We ran DFT (r2SCAN) on Mg$_3$NbPd$_4$ (P4/mmm) and found that its energy above the convex hull is 31 meV/atom, its atomization energy per atom is 4.09 eV per atom, its density of states at the Fermi level is 0.40 per eV per atom, its bare electronic specific heat coefficient γ is 7.44 mJ/(mol K²) and its mass per unit volume is 7.81 g/cm³. When BaCa$_2$Zr$_2$O$_7$ (Imm2) is calculated with DFT (r2SCAN), the isochoric molar heat capacity at 50 K is 47 J/(mol K), the isochoric molar heat capacity at 100 K is 112 J/(mol K), the isochoric molar heat capacity at 200 K is 202 J/(mol K), the isochoric molar heat capacity at 298 K is 244 J/(mol K), the isochoric molar heat capacity at 600 K is 283 J/(mol K) and the isochoric molar heat capacity at 1000 K is 293 J/(mol K). When AcMnCuH$_6$ (P$\bar{6}$m2) is calculated with DFT (r2SCAN), the energy above the convex hull is 10 meV/atom, the atomization energy per atom is 3.07 eV per atom, the density of states at the Fermi level is 0.07 per eV per atom, the bare electronic specific heat coefficient γ is 1.62 mJ/(mol K²), the mass per unit volume is 6.71 g/cm³ and the E$_{form}$ (SOC) is -0.328 eV per atom. When TiPtCuIn (F-43m) is calculated with PBEsol+DMFT, the Sommerfeld coefficient γ is 5.020 mJ/(mol K²). When Pt$_3$Cu$_4$Zn (Immm) is calculated with DFT (r2SCAN), the energy above the convex hull is 25 meV/atom, the atomization energy per atom is 4.52 eV per atom, the density of states at the Fermi level is 0.33 per eV per atom, the bare electronic specific heat coefficient γ is 6.16 mJ/(mol K²), the mass per unit volume is 14.23 g/cm³ and the E$_{form}$ (SOC) is -0.244 eV per atom. When Ba$_2$LaAuO$_6$ (C2/m) (element: Au) is calculated with r²SCAN, harmonic, the r2SCAN ratio of the top to the bottom of the first phonon gap (1 if gapless) is 1.14, the r2SCAN ZPE is 51.4 meV/atom, the entropy of lattice vibrations at 298 K at the r2SCAN level is 273 J/(mol K), the mean vibration frequency of gold atoms with the r²SCAN meta-GGA is 206 cm-1, the r²SCAN average force constant of gold is 754 N/m and the RMS displacement of Au along one axis at 0 K (r2SCAN) is 0.0251 Å. When GdCoSi3 (Fmm2) is calculated with PBEsol+DMFT, the Sommerfeld coefficient γ is 3.920 mJ/(mol K²). We ran r²SCAN+rVV10 on CuPtS$_4$ (C2/c) and found that its energy above the convex hull is 146 meV/atom, its atomization energy per atom is 3.94 eV per atom, its density of states at the Fermi level is 0.20 per eV per atom, its bare electronic specific heat coefficient γ is 2.82 mJ/(mol K²), its mass per unit volume is 4.93 g/cm³ and its E$_{form}$ (SOC) is -0.174 eV per atom. When SrLa2YIr (P4/mmm) is calculated with DFT (r2SCAN), the energy above the convex hull is 85 meV/atom, the atomization energy per atom is 4.54 eV per atom, the density of states at the Fermi level is 0.98 per eV per atom, the bare electronic specific heat coefficient γ is 11.60 mJ/(mol K²), the mass per unit volume is 5.79 g/cm³ and the E$_{form}$ (SOC) is -0.352 eV per atom. We ran r²SCAN+rVV10 on BaAgTe$_2$S$_4$ (I$\bar{4}$2m) and found that its energy above the convex hull is 84 meV/atom, its atomization energy per atom is 3.46 eV per atom, its density of states at the Fermi level is 0.27 per eV per atom, its bare electronic specific heat coefficient γ is 5.12 mJ/(mol K²), its mass per unit volume is 5.22 g/cm³ and its E$_{form}$ (SOC) is -0.623 eV per atom. When Ba3LaInO6 (R-3c) is calculated with DFT (r2SCAN), the vibrational entropy S$_{vib}$ at T = 50 K is 33 J/(mol K), the vibrational entropy S$_{vib}$ at T = 100 K is 104 J/(mol K), the vibrational entropy S$_{vib}$ at T = 200 K is 229 J/(mol K), the vibrational entropy S$_{vib}$ at T = 298 K is 321 J/(mol K), the vibrational entropy S$_{vib}$ at T = 600 K is 500 J/(mol K) and the vibrational entropy S$_{vib}$ at T = 1000 K is 638 J/(mol K). We ran DFT (r2SCAN) on Sc4AgAu3 (R-3m) and found that its energy above the convex hull is 3 meV/atom, its atomization energy per atom is 4.38 eV per atom, its density of states at the Fermi level is 0.60 per eV per atom, its bare electronic specific heat coefficient γ is 11.36 mJ/(mol K²), its mass per unit volume is 9.35 g/cm³ and its E$_{form}$ (SOC) is -0.753 eV per atom. We ran r²SCAN+DMFT at 600 K with a fixed double counting on Fe$_3$Sn$_7$ (Im$\bar{3}$m) (double counting: fixed, bands: r2scan, kelvin: 600) and found that its share of the density of states projected onto magnetic ions at the poorer gap edge in dynamical mean-field theory (0 if there is no gap or a wide band sets it) is 0.00 % and its electronic heat capacity coefficient by DMFT is 68 mJ/(mol K²). We ran PBEsol+DMFT on IrAg$_2$Ni (I4/mmm) and found that its Sommerfeld coefficient γ is 37.812 mJ/(mol K²). When spiroffite-type Co$_2$Te$_3$O$_8$ is calculated with a learned potential, harmonic, at constant volume, without any electrons' part, on a structure that the potential relaxed and DFT didn't, the harmonic heat capacity at 298 K by a learned potential is 250 J/(mol K). We ran r²SCAN+rVV10 on La$_3$YBi$_3$ (P2$_1$3) and found that its energy above the convex hull is 49 meV/atom, its atomization energy per atom is 4.59 eV per atom, its density of states at the Fermi level is 0.57 per eV per atom, its bare electronic specific heat coefficient γ is 9.38 mJ/(mol K²), its mass per unit volume is 8.12 g/cm³ and its E$_{form}$ (SOC) is -1.048 eV per atom. We ran DFT (r2SCAN) on Pt$_8$Ga$_2$Sn (C2/m) and found that its energy above the convex hull is 84 meV/atom, its atomization energy per atom is 5.34 eV per atom, its density of states at the Fermi level is 0.47 per eV per atom, its bare electronic specific heat coefficient γ is 12.2 mJ/(mol K²), its mass per unit volume is 17.47 g/cm³ and its E$_{form}$ (SOC) is -0.354 eV per atom. We ran PET-OMAD-S (machine-learned potential) on MgO (Cmc2$_1$) and found that its average linear CTE at 300 K is 4.625 ×10⁻⁶ K⁻¹, its Gruneisen gamma at 300 K is 0.584, its isobaric heat capacity at 300 K is 36.86 J/(mol K) and its absolute entropy at 298.15 K is 30.70 J/(mol K). In the lab, MgO (Fm-3m) shows a linear thermal expansion coefficient of 10.8 10⁻⁶/K (295 K, compiled room-temperature measurements) and a Grüneisen parameter of 1.53. In the lab, MgO (periclase, Fm-3m) shows a heat capacity of 37.8 J/(mol K) (298 K) and a standard entropy of 6.44 cal/(mol K) (298 K). We ran PBEsol+DMFT on CuAl2-type FeSn$_2$ (remark: not the ground state) and found that its Sommerfeld coefficient γ is 58.77 mJ/(mol K²). We ran PBEsol+DMFT on V$_2$Ni$_3$(100) surface (Cmcm) (film 6.3 angstroms in thickness) and found that its Sommerfeld coefficient γ is 63.20 mJ/(mol K²). We ran PET-OMAD-S (machine-learned potential) on Ta$_3$Mo$_5$ (Im$\bar{3}$m) and found that its lowest ω$_{opt}$(Γ) (< 0 if imaginary) is 138.3 cm-1, its average linear CTE at 300 K is 6.081 ×10⁻⁶ K⁻¹, its Gruneisen gamma at 300 K is 1.726, its isobaric heat capacity at 300 K is 189.60 J/(mol K) and its absolute entropy at 298.15 K is 252.72 J/(mol K). When C15 GdCo$_2$ is calculated with r²SCAN, quasi-harmonic to first order, at constant pressure, with the electrons' part, if any, the constant-pressure heat capacity C$_p$ at 300 K computed with the r2SCAN functional is 75.6 J/(mol K). We ran r²SCAN+rVV10 on Pb$_2$Se$_5$ (P1) and found that its isochoric molar heat capacity at 50 K is 100.8 J/(mol K), its isochoric molar heat capacity at 100 K is 143.5 J/(mol K), its isochoric molar heat capacity at 200 K is 164.5 J/(mol K), its isochoric molar heat capacity at 298 K is 170.1 J/(mol K), its isochoric molar heat capacity at 600 K is 173.6 J/(mol K) and its isochoric molar heat capacity at 1000 K is 174.3 J/(mol K). We ran DFT (r2SCAN) on ordered ZnTe$_{0.125}$Se$_{0.875}$ (F$\bar{4}$3m) and found that its V(300 K) is 23.66 Å3/atom, its density ρ at T = 300 K is 5.28 g/cm³, its static-lattice bulk modulus is 63 GPa, its B(0 K) is 62 GPa, its B(300 K) is 61 GPa and its constant-pressure heat capacity at 300 K is 47.8 J/(mol K). When Mg$_5$Ta$_4$O$_{15}$ (P1) is calculated with r²SCAN, harmonic, at constant volume, the molar heat capacity at constant volume at 298 K (harmonic, r²SCAN) is 442 J/(mol K). We ran PBEsol+DMFT on RuB (P$\bar{6}$m2) and found that its Sommerfeld coefficient γ is 1.370 mJ/(mol K²). We ran PBEsol+DMFT on Sc$_3$NiZn$_2$(110) surface (P4/mmm) (film 4.6 angstroms in thickness) and found that its Sommerfeld coefficient γ is 19.560 mJ/(mol K²). We ran r²SCAN, harmonic, at constant volume on Hf$_2$AlB$_6$ (P6/mmm) and found that its molar heat capacity at constant volume at 298 K (harmonic, r²SCAN) is 143.1 J/(mol K). We ran a learned potential, quasi-harmonic to first order, at constant pressure, without any electrons' part, on a structure that the potential relaxed and DFT didn't on CuMn$_2$InTe$_4$ (I$\bar{4}$2m) and found that its C$_p$ at 300 K (MLIP) is 193.6 J/(mol K). When Cu$_3$ZnTe$_4$ (I$\bar{4}$2m) is calculated with r²SCAN+rVV10, harmonic, at constant volume, the molar heat capacity at constant volume at 298 K (harmonic, r²SCAN) is 192.0 J/(mol K). When MgSe$_2$ (Pnnm) is calculated with DFT (PBEsol), the lowest ω$_{opt}$(Γ) (< 0 if imaginary) is 42.36 cm-1, the average linear CTE at 300 K is 9.691 ×10⁻⁶ K⁻¹, the Gruneisen gamma at 300 K is 0.888, the isobaric heat capacity at 300 K is 70.77 J/(mol K) and the absolute entropy at 298.15 K is 105.21 J/(mol K). We ran DFT (r2SCAN) on bulk AuAl$_2$ and found that its volume change vs. the unreacted elements is 9.94 %, its enthalpy of formation is -139.8 kJ/mol, its energy above competing phases is -63 kJ/mol, its Young's modulus is 121 GPa, its B$_0$ is 119 GPa and its modulus of rigidity is 46 GPa.